Computed values

- HISTh (R3m, rhombohedral): hybrid DFT (HSE06) computed minimum vertical gap between the valence and conduction bands 4.27 eV, computed energy gap including spin-orbit interaction 3.99 eV, computed SOC-corrected minimum direct gap 4.12 eV
- Cl5NaRbY (C2/c, monoclinic): r2SCAN+rVV10 density of states effective mass for electrons 3.3 m0, effective density of states at the conduction band edge at 300 K 1.5e+20 cm⁻³, energy separation between the two lowest conduction bands 0.14 eV, hole eff. mass 6.5 m0, hole DOS mass mdh 9.9 m0, valence-band effective DOS at 300 K 7.8e+20 cm⁻³
- YRu2Zn3 (P6/mmm): r2SCAN+rVV10 ΔHf -0.23 eV/atom
- C8H8N8S2Zn (P-1): r2SCAN+rVV10 energy above the ground-state hull 228 meV/atom, cohesive energy Ec 4.70 eV/atom, D_calc 1.82 g/cm3
- O3PtZn (R3c, rhombohedral): DFT (r2SCAN) volume 10.6 Å^3/atom
- BiMoO4 (Pnc2, orthorhombic): r2SCAN+U compression modulus 112 GPa
- GaInSe2Te2Zn (P1, triclinic): r2SCAN+rVV10 computed SOC-corrected minimum direct gap 1.36 eV
- MgFe2O4 (Cmcm): r2SCAN+U G 82.3 GPa, Young's modulus E 216 GPa, Poisson ratio 0.31, D_calc 4.86 g/cm3, K 190 GPa, A^U 1.6 [observed: MgFe2O4 (alloy, Fd-3m): shear modulus 80.1 GPa (ultrasonics at 300 MPa); MgFe2O4 (spinel, Fd-3m): density 4.55 g/cm³ (X-ray density), bulk modulus 170.5 GPa (300 K, powder XRD equation of state)]
- As2O7Zn2 (C2/c, monoclinic), europium-for-zinc substitution, 8f (0.16, 0.32, 0.17), growth conditions giving the lowest defect formation energy: r2SCAN with HSE06 band edges formation energy in the +1 charge state with the Fermi level at the valence band maximum -1.44 eV, formation energy in the 0 charge state with the Fermi level at the valence band maximum 1.70 eV, formation energy in the -1 charge state with the Fermi level at the valence band maximum 6.29 eV
- EuLuPd2 (P4/mmm, tetragonal): DFT (r2SCAN) 5d-projected local density of states at the Fermi level per eV per europium atom 0.51, 4f-projected local density of states at the Fermi level per eV per europium atom 0.55, 5d-projected local density of states at the Fermi level per eV per lutetium atom 0.53, 4f-projected local density of states at the Fermi level per eV per lutetium atom 0.001, 4d-projected local density of states at the Fermi level per eV per palladium atom 0.11
- Pd8SbSi2 (C2/m, monoclinic): DFT (r2SCAN) spectral reflectance R(λ) at 450 nm 50 %, spectral reflectance R(λ) at 550 nm 54 %, spectral reflectance R(λ) at 633 nm 55 %, spectral reflectance R(λ) at 650 nm 56 %
- B7N6P (R3m, rhombohedral): PET-OMat-S (machine-learned potential) single-crystal elastic constant C44 267.9 GPa, VRH Poisson's ratio 0.184, hardness (Vickers, empirical estimate) 37.43 GPa, longitudinal acoustic velocity (polycrystalline average) 13.66 km/s, shear sound speed (polycrystalline) 8.502 km/s, ΘD (elastic) 1488 K
- I41/a CaMoO4(001) on P-421m AgYTe2(001): r2SCAN+rVV10 with HSE06 band edges hole barrier from CaMoO4 into AgYTe2 -4.29 eV, electron barrier from AgYTe2 into CaMoO4 -0.911 eV
- Cd2Hg2MgS6Zn (Cm, monoclinic): GAM directionally averaged hole effective mass (harmonic mean) 0.430 m0, energy relative to the composition-weighted average of Cd2Hg3ZnS6 and Cd2Mg3ZnS6 in their Cm forms 1.380 meV/atom
- Al3Co2Fe (P4/mmm, tetragonal): DFT (r2SCAN) magnetic moment per atom 0.07 μB/atom
- Os2Si2U (I4/mmm, tetragonal): DFT (r2SCAN) imaginary part of the dielectric constant due to interband transitions at 0.5 eV 44, imaginary part of the dielectric constant due to interband transitions at 0.75 eV 30, imaginary part of the dielectric constant due to interband transitions at 1 eV 36, imaginary part of the dielectric constant due to interband transitions at 1.25 eV 25, imaginary part of the dielectric constant due to interband transitions at 1.5 eV 17, imaginary part of the dielectric constant due to interband transitions at 2 eV 17
- Cs2F7Hg2Rb (I4/mmm, tetragonal): DFT (r2SCAN) electron effective mass in the ab plane 0.48 m0, me* along c 0.75 m0
- AgMg2Sn(100) (P4/mmm, tetragonal), outermost layer AgSn, subsurface 2 Mg: DFT (r2SCAN) electron work function 4.11 eV
- BaPdGa (Pbcm): DFT (r2SCAN) resistivity × MFP, worst axis 55.6 ×10⁻¹⁶ Ω m²
- Bi2CaPd4 (P42/mnm, tetragonal): DFT (r2SCAN) Pd quadrupolar coupling constant CQ (absolute value) 41.4 MHz, highest NQR transition frequency for Pd 12.4 MHz, electric field gradient Vzz at Bi 30.3 ×10²¹ V/m², EFG asymmetry (Bi) 0.65, Bi quadrupolar coupling constant CQ (absolute value) 309 MHz, highest NQR transition frequency for Bi 49.8 MHz
- AgBa2LiO4 (P4/mmm, tetragonal): DFT (r2SCAN) electric field gradient Vzz at Ba -14.8 ×10²¹ V/m², EFG asymmetry (Ba) 0.33, Ba quadrupolar coupling constant CQ (absolute value) 84.4 MHz, highest NQR transition frequency for Ba 42.9 MHz, electric field gradient Vzz at O 14.7 ×10²¹ V/m², EFG asymmetry (O) 0.33
- Sr3In4Al2 (C2/m): DFT (r2SCAN) compression modulus 40 GPa
- BN (F-43m, cubic), +1% isotropic strain within the (111) plane: DFT (PBEsol) (remark: without LO-TO splitting) highest Γ-point phonon frequency 1045 cm-1 [observed: unstrained BN (F-43m): highest zone-centre phonon 1054 cm⁻¹]
- BaO3Pd (P63cm, hexagonal): DFT (r2SCAN) shortest Pd–O bond length 2.01 angstrom, shortest Ba–O bond length 2.73 angstrom
- C14H12O2 (P-1): r2SCAN+rVV10 shifted to the HSE06 gap direct absorption onset at α = 1 μm⁻¹ 4.25 eV, computed offset of the absorption onset above the band gap 0.06 eV, direct absorption onset at α = 10 μm⁻¹ 4.30 eV, direct absorption coefficient at 589 nm 0.00 per μm, η_max of an ideal 0.5 μm thick solar cell (direct transitions only) 0.0 %
- AuRh2Ru (P4/mmm, tetragonal): DFT (r2SCAN) occupation n_4d per Ru atom 7.1, centre of gravity of the occupied Ru 4d states with respect to the Fermi energy -3.27 eV, occupation n_4d per Rh atom 8.2, centre of gravity of the occupied Rh 4d states with respect to the Fermi energy -2.72 eV, occupation n_5d per Au atom 9.7, centre of gravity of the occupied Au 5d states with respect to the Fermi energy -4.55 eV
- Al4CaIrSi2 (P4/mmm, tetragonal): PET-OMAD-S (machine-learned potential) ΔHf -0.55 eV/atom
- Bi2OS2 (Cmc21, orthorhombic): hybrid DFT (HSE06) computed band-gap energy 2.05 eV [observed: Bi2OS2 (tetragonal layered, CeOBiS2 type, P4/nmm): band gap 0.99 eV (powder, diffuse reflectance)]
- CuDyO8W2 (P-1, triclinic): hybrid DFT (HSE06) (remark: 4f levels left out) computed minimum vertical gap between the valence and conduction bands 2.57 eV, computed energy gap including spin-orbit interaction 2.33 eV, computed SOC-corrected minimum direct gap 2.52 eV
- B2S5Sr2 (P1, triclinic): r2SCAN+rVV10 density of states effective mass for electrons 3.8 m0, effective density of states at the conduction band edge at 300 K 1.9e+20 cm⁻³, energy separation between the two lowest conduction bands 0.73 eV, hole eff. mass 1.1 m0, hole DOS mass mdh 2.3 m0, valence-band effective DOS at 300 K 8.6e+19 cm⁻³
- FeNbSb half-Heusler: r2SCAN with HSE06 band edges p-type pinning energy E_pin(p) − E_VBM 0.01 eV, n-type pinning energy below the conduction band minimum -0.15 eV
- BaCuMgSn2 (I-4m2, tetragonal): DFT (r2SCAN) lightness (L*) 76, CIELAB a* -4, color parameter b* 3, C* (CIELAB color) 5